{"compound": "Sn2SSe", "space_group": "I41/amd, #141", "system": "under 2 GPa", "method": "PBEsol", "remark": "doubtful: differences from other cells or methods may come from unequal k-meshes, smearings or other settings", "softest optical mode frequency at q = 0 (negative if unstable) [cm^-1]": 32.02}
{"compound": "TaSnSe2", "space_group": "P-6m2, #187", "method": "PET-MAD-S 1.6 (machine-learned potential)", "softest optical mode frequency at q = 0 (negative if unstable) [cm^-1]": 24.81}
{"compound": "IrN2", "space_group": "P21/c, #14", "system": "under uniaxial strain of +1.2% in the [010] direction", "method": "r²SCAN", "strain energy [meV/atom]": 3.291, "stress along the uniaxial loading direction (positive for tension) [GPa]": 9.467}
{"compound": "CsCdAsSe3", "space_group": "P21/c, #14", "system": "barium at the cesium position (Ba_Cs)", "method": "r²SCAN+rVV10 with HSE06 band edges", "PL band width W(300 K) for electron capture by the 0 state [eV]": 0.47}
{"compound": "Zn2In2S5", "space_group": "R3m", "system": "electrons", "method": "HSE06+SOC", "maximum S²σ/τ at 300 K [×10¹⁰ W/(m K² s)]": 1.7, "maximum S²σ/τ at 600 K [×10¹⁰ W/(m K² s)]": 4.5, "maximum S²σ/τ at 900 K [×10¹⁰ W/(m K² s)]": 7.4}
{"compound": "BaSbS2F", "space_group": "P-1, #2", "method": "r²SCAN+rVV10", "calculated monolayer bandgap Eg [eV]": 2.27, "calculated Eg,dir (monolayer) [eV]": 2.40, "calculated Eg (monolayer, with SOC) [eV]": 2.23}
{"compound": "Mg2Hg2SSe3", "space_group": "P3m1, #156", "method": "r²SCAN+D3(BJ)", "remark": "without LO-TO splitting", "maximum zone-center phonon frequency (no LO-TO splitting) [cm^-1]": 357}
{"compound": "NaHSe", "space_group": "I4mm, #107", "method": "vdW-DF2", "ΔEf [eV atom⁻¹]": -0.68, "measured": "NaHSe (phase not stated): formation enthalpy -27.8 kcal/mol (298 K)"}
{"compound": "rhombohedral Ca2PI(0001)/hexagonal InN(0001)A interface", "method": "r²SCAN+rVV10", "interfacial work of separation [J m⁻²]": 0.65, "smallest cross-interface atomic separation [Å]": 2.44}
{"compound": "KCo2Cr3S8", "space_group": "C2/m, #12", "method": "r²SCAN", "ΔE_hull [meV/atom]": 26, "cohesive energy per atom [eV atom⁻¹]": 4.09, "density [g cm⁻³]": 3.89}
{"compound": "In2AgAu3Sn3", "space_group": "P3m1, #156", "method": "SevenNet-l3i5 (machine-learned potential)", "atomic volume [Å³ per atom]": 24.6}
{"compound": "α-Si3N4", "space_group": "P31c", "method": "r²SCAN", "phonon free energy at 50 K [meV/atom]": 116, "phonon free energy at 100 K [meV/atom]": 116, "phonon free energy at 200 K [meV/atom]": 113, "phonon free energy at 298 K [meV/atom]": 107, "phonon free energy at 600 K [meV/atom]": 60, "phonon free energy at 1000 K [meV/atom]": -49}
{"compound": "β-InSe(0001) surface", "space_group": "P63/mmc, #194", "system": "terminated by Se over In, from the bulk band edges", "method": "HSE06", "surface ionization potential (IP) [eV]": 5.74}
{"compound": "KPa2O5F", "space_group": "P4/mmm, #123", "method": "r²SCAN+SOC", "SOC-induced valence-band spin splitting [meV]": 0.00, "k-linear spin-splitting coefficient of the valence band [eV Å]": 0.00, "conduction band spin-splitting energy [meV]": 0.00, "SOC-induced spin-splitting parameter α (conduction band) [eV Å]": 0.00}
{"compound": "Cs2SiS3", "space_group": "C2/m, #12", "system": "T = 300 K", "method": "r²SCAN+rVV10", "phonon thermal conductivity along the a axis [W/(m K)]": 0.57, "lattice thermal conductivity along [010] [W/(m K)]": 0.82, "κ_lat (c axis) [W/(m K)]": 0.51}
{"compound": "Sr6SeS5", "space_group": "C2/m, #12", "method": "r²SCAN+rVV10", "stiffness coefficient c11 [GPa]": 97.1, "stiffness coefficient c12 [GPa]": 26.5, "stiffness coefficient c13 [GPa]": 35.2, "stiffness coefficient c22 [GPa]": 97.1, "stiffness coefficient c23 [GPa]": 35.2, "stiffness coefficient c33 [GPa]": 88.4}
{"compound": "Sr2BiGaO6", "space_group": "P21/c, #14", "method": "r²SCAN", "electron effective mass me* along the b direction [m₀]": 0.48, "electron effective mass perpendicular to the ab plane [m₀]": 0.61, "conduction-band effective mass along a [m₀]": 0.72}
{"compound": "Ni2RhAl3", "space_group": "P4/mmm, #123", "method": "r²SCAN", "average Ni Bader charge [e]": -1.80, "average Rh Bader charge [e]": -2.19, "average Al Bader charge [e]": 1.93}
{"compound": "K2NbI4Br2", "space_group": "C2/m, #12", "method": "r²SCAN+rVV10", "ΔE_hull [meV/atom]": 3, "cohesive energy per atom [eV atom⁻¹]": 3.15, "density [g cm⁻³]": 4.26, "SOC-corrected formation energy [eV atom⁻¹]": -1.203}
{"compound": "CsCu5Se3", "space_group": "Pmma, #51", "method": "HSE06", "calculated direct gap Eg^dir [eV]": 0.99, "measured": "band gap 1.4 eV (optical absorption)"}
{"compound": "ScHfPd3", "space_group": "C2/m, #12", "method": "r²SCAN", "shortest Hf–Pd bond length [Å]": 2.67, "shortest Sc–Pd bond length [Å]": 2.70}
{"compound": "FePd15Sn4", "space_group": "P4/mmm, #123", "system": "119Sn Mössbauer spectrum", "method": "r²SCAN", "average isomer shift relative to CaSnO3 or SnO2 [mm/s]": 1.69}
{"compound": "SrSnS2", "space_group": "Pmc21, #26", "method": "r²SCAN+rVV10", "atomic volume [Å³ per atom]": 25.1}
{"compound": "Ta2Nb2C3", "space_group": "C2/m, #12", "method": "r²SCAN", "reflectivity at 450 nm [%]": 52, "reflectivity at 550 nm [%]": 50, "reflectivity at 633 nm [%]": 51, "reflectivity at 650 nm [%]": 52}
{"compound": "Sc4AlGa3", "space_group": "Cm", "system": "at 20 GPa", "method": "r²SCAN", "softest optical mode frequency at q = 0 (negative if unstable) [cm^-1]": -45.75}
{"compound": "Ti3C", "space_group": "P-3m1", "system": "(10-16) surface", "method": "r²SCAN", "work function [eV]": 3.48}
{"compound": "Zn2TiSnO6", "space_group": "R3, #146", "method": "WC", "remark": "doubtful: it includes the strain energy of another functional's geometry", "ΔEf [eV atom⁻¹]": -1.99}
{"compound": "Ca2NiZn2", "space_group": "C2/m", "method": "r²SCAN", "average Ca Bader charge [e]": 1.32, "average Ni Bader charge [e]": -1.03, "average Zn Bader charge [e]": -0.80}
{"compound": "Tl2Pu2TiS6", "space_group": "C2/m", "method": "r²SCAN+rVV10", "electron effective mass mn* (density of states) [m₀]": 1.5, "Nc at 300 K [cm^-3]": 4.5e+19, "energy of the next same-spin conduction band above the lowest conduction band [eV]": 0.12, "energy separation to the opposite-spin conduction band minimum [eV]": 0.38, "effective hole mass [m₀]": 0.77, "valence-band density-of-states effective mass [m₀]": 1.0}
{"compound": "ZnInF3", "space_group": "Cmcm", "method": "r²SCAN+rVV10 shifted to the HSE06 gap", "direct absorption onset at α = 10 μm⁻¹ [eV]": 0.61, "ideal solar cell efficiency for a 0.5 μm thick absorber with direct absorption only [%]": 18.4}
{"compound": "MnV2SbO8", "space_group": "Cmmm, #65", "method": "r²SCAN+U", "Curie transition temperature [K]": 252, "mean-field critical temperature [K]": 374, "Curie–Weiss θ [K]": 244, "magnon band width [meV]": 212, "spin-wave stiffness [meV Å²]": 157, "exchange stiffness A [pJ/m]": 3.1}
{"compound": "Fe3Ni12Ge(001) surface", "space_group": "P4/mmm, #123", "method": "RPBE", "remark": "on the Ni side of (001), next to Ni", "DFT-RPBE H2O dissociation barrier starting from the gas-phase molecule [eV]": 0.62, "dissociation barrier of adsorbed H2O (RPBE) [eV]": 0.73, "H2O dissociation TS energy (RPBE) [eV]": 0.616, "DFT-RPBE energy of side-by-side H2O dissociation products [eV]": -0.25}